monoclinic Rb2KYF6 by an estimate of Ce³⁺'s light (r²SCAN+U ΔSCF and a learned potential's force constants) -> estimated Stokes shift for trivalent cerium 0.40 eV, predicted full width at half maximum of each of the two Ce³⁺ emission sub-bands at room temperature 251 meV
Gd2Si4CN6 in P21/c by an estimate of Ce³⁺'s light (PBEsol ΔSCF and a learned potential's force constants) -> estimated Stokes shift for trivalent cerium 0.24 eV, predicted full width at half maximum of each of the two Ce³⁺ emission sub-bands at room temperature 207 meV